CuAl(SO$_4$)$_2$ (space group C2/m, monoclinic), valence-band holes; HSE06 with spin–orbit coupling (remark: The holes are so heavy that they may hop rather than move in bands, which the calculation assumes); thermopower at 600 K for a doping level of 1e+18 cm⁻³: 816 uV/K; thermopower at 600 K for a doping level of 1e+19 cm⁻³: 618 uV/K; thermopower at 600 K for a doping level of 1e+20 cm⁻³: 419 uV/K; thermopower at 600 K for a doping level of 1e+21 cm⁻³: 216 uV/K
Fm-3m KBr(110) on P63/mmc BaNiO3(11-20); r2SCAN+rVV10; work of separation: 0.670 J m⁻²; minimum interfacial distance: 2.50 Å; interface dipole potential step ΔV: -0.0685 eV
K2VBr4F2 (space group I4/mmm); r2SCAN+U+rVV10; m$_e$* in the ab plane: 19 m₀; m$_e$* along c: 16 m₀
Ni$_2$PdSe$_2$ (space group I4/mmm, tetragonal); r2SCAN; density ρ: 8.10 g/cm^3
RbKRh$_2$O$_4$ (space group P$\bar{6}$m2, hexagonal); r2SCAN with spin–orbit coupling; spin-splitting energy ΔE (VB): 0.00 meV; spin-splitting energy ΔE (CB): 0.00 meV
Ba2CuAuAs2 (space group P-6m2); r2SCAN+rVV10; modulus of rigidity (G): 34.7 GPa; Young's modulus E: 87.2 GPa; Poisson ratio (ν): 0.26; density ρ: 7.29 g/cm^3; bulk modulus: 59.0 GPa; elastic anisotropy index Aᵁ: 0.11
a-S$_{64}$Ge$_{18}$In$_{10}$Te$_8$; r2SCAN with HSE06's shift (remark: a learned potential made the glass); refractive index (1550 nm): 2.292
Y$_6$AlS$_4$ (space group Cmcm, orthorhombic); r2SCAN; formation energy: -1.8 eV atom⁻¹
LiPdIn$_2$ (110) surface (space group Fm$\bar{3}$m, cubic); the study of adsorption in HSE06 (starting from r2SCAN's structures); hybrid-DFT (HSE06) adsorption energy for *H: 0.11 eV; hybrid-DFT (HSE06) adsorption energy for *S: -1.602 eV; E$_{ads}$(H) − E$_{ads}$(S) (HSE06): 1.71 eV
CaNi$_3$(CO$_3$)$_4$ (space group R32, rhombohedral); r2SCAN+U shifted to the HSE06 gap; n$_o$(589 nm): 1.85; refractive index for 589 nm light polarised parallel to the c-axis: 1.64
NaCl-type CaTe; PBEsol; incompressibility: 41 GPa; vs measured: bulk modulus = 41.8 GPa (high-pressure X-ray diffraction)
MnRuRhZn (space group F$\bar{4}$3m, cubic); r2SCAN; DOS at E$_F$: 0.56 per eV per atom
KCrTeO$_6$ (space group P312, trigonal); r2SCAN; electron DOS effective mass: 25 m₀; effective density of states at the conduction band edge at 300 K: 3.2e+21 per cm³; energy difference from the first conduction band to the next with the same spin: 0.07 eV; hole effective mass: 8.4 m₀; density of states effective mass of holes: 6.9 m₀; effective density of states for holes at T = 300 K: 4.5e+20 per cm³
Cu$_2$CdSnS$_2$Se$_2$ (space group Fmm2, orthorhombic); HSE06; calculated electronic band gap: 1.0 eV
(NH$_4$)$_2$VOF$_4$ (space group Pna2$_1$, orthorhombic); r2SCAN+U+rVV10; electron DOS effective mass: 8.9 m₀; effective density of states at the conduction band edge at 300 K: 6.6e+20 per cm³; energy difference from the first conduction band to the next with the same spin: 0.00 eV; energy of the opposite-spin conduction band minimum above the CBM: 0.75 eV; density of states effective mass of holes: 33 m₀; effective density of states for holes at T = 300 K: 4.7e+21 per cm³
C4H12Co2N2O8P2 (space group P-1); r2SCAN+U+rVV10; avg. Bader charge (N): -1.14 e; avg. Bader charge (H): 0.23 e; avg. Bader charge (Co): 1.42 e; avg. Bader charge (C): 0.28 e; avg. Bader charge (P): 3.87 e; avg. Bader charge (O): -1.53 e
La$_4$Bi$_2$SbSe (space group P2/m, monoclinic), 121Sb Mössbauer effect; r2SCAN+rVV10; δ$_{IS}$ (Sb, rel. to InSb): 1.11 mm/s; quadrupole coupling eQV_zz at the Sb site: -0.76 mm/s; principal EFG component V$_{zz}$ at the Sb site: 1.73 ×10²¹ V/m²; antimony electric field gradient (EFG) asymmetry parameter: 0.73
WC-type VN (space group P-6m2); r2SCAN; reflectance at a wavelength of 450 nm: 55 %; reflectance at a wavelength of 550 nm: 51 %; reflectance at a wavelength of 633 nm: 49 %; reflectance at a wavelength of 650 nm: 49 %
Al$_5$As$_3$S$_3$ (space group Pmm2, orthorhombic); r2SCAN; mean polar LO phonon energy: 47 meV
Sr2AuP (space group R-3m); r2SCAN; average electron effective mass: 0.27 m₀
Cs$_2$SnGeF$_2$Br$_4$ (space group Pm, monoclinic); r2SCANh+SOC; calculated electronic band gap: 3.6 eV
Fm-3m PtIn2(111) on R-3m TlSbTe2(0001); r2SCAN+rVV10 (remark: this method failed a lab check: work of separation); work of separation: 0.55 J m⁻²
PbSc$_2$Se$_4$ (space group Pnma, orthorhombic); r2SCAN+rVV10; hole effective mass along [001]: 0.60 m₀; m*$_h$,b: 1.2 m₀; a-axis hole effective mass: 1.8 m₀
amorphous Hf₀.₆₅Zr₀.₃₅O₁.₀₂₁N₀.₆₅₃; r2SCAN+rVV10 (remark: a learned potential made the glass); average Born effective charge of Hf: 4.91 e; average Born effective charge of N: -3.36 e; average Born effective charge of O: -2.71 e; average Born effective charge of Zr: 5.04 e
BaZnO$_2$ (space group P3$_1$21, trigonal), at T = 300 K; r2SCAN; median phonon mean free path for heat conduction: 42 nm; median v$_g$ of heat-carrying phonons: 2.3 km s⁻¹; median phonon lifetime (heat-carrying modes): 17 ps
AgPS$_3$ (space group C2/m, monoclinic); r2SCAN; conduction-band Fröhlich electron–phonon coupling constant: 1.64; stabilisation energy of the electron polaron: 45 meV; electron polaron mass: 2.0 m₀; mean polar LO phonon energy: 27 meV
a-Se$_{63}$Si$_{23}$Ge$_{14}$; r2SCAN+rVV10 (remark: a learned potential made the glass); harmonic c$_V$ at 100 K: 0.226 J g⁻¹ K⁻¹; harmonic c$_V$ at 150 K: 0.277 J g⁻¹ K⁻¹; harmonic c$_V$ at 200 K: 0.309 J g⁻¹ K⁻¹; harmonic c$_V$ at 250 K: 0.328 J g⁻¹ K⁻¹; harmonic c$_V$ at 300 K: 0.340 J g⁻¹ K⁻¹; harmonic c$_V$ at 400 K: 0.355 J g⁻¹ K⁻¹
VNi$_3$, slab cut parallel to the (10$\bar{1}$0) plane, around 8 Å in thickness; BEEF-vdW; average DOS within approximately ±0.2 eV of the Fermi level: 0.744 states/eV per atom
amorphous TiO$_2$-doped ZrO$_2$ (21 mol% TiO$_2$); r2SCAN+rVV10 (remark: a learned potential made the glass); harmonic c$_V$ at 100 K: 0.182 J g⁻¹ K⁻¹; harmonic c$_V$ at 150 K: 0.293 J g⁻¹ K⁻¹; harmonic c$_V$ at 200 K: 0.381 J g⁻¹ K⁻¹; harmonic c$_V$ at 250 K: 0.445 J g⁻¹ K⁻¹; harmonic c$_V$ at 300 K: 0.492 J g⁻¹ K⁻¹; harmonic c$_V$ at 400 K: 0.551 J g⁻¹ K⁻¹
Ho$_3$Sc$_2$S$_7$ (space group Cm, monoclinic), gap: HSE06, wavelength: 365, period: 100, width: 30, height: 150; PBEsol, with independent particles; n (film, λ = 365 nm): 3.49; imaginary part of the film's refractive index at 365 nm: 1.33
MgAg$_2$HfSe$_4$ (space group I$\bar{4}$, tetragonal); HSE12s; Debye temperature (elastic): 161.8 K
Sc4Ir2In (space group R-3m), Pd substituting for Ir, 1 in 8; PBEsol; average DOS within approximately ±0.4 eV of the Fermi level: 0.627 states/eV per atom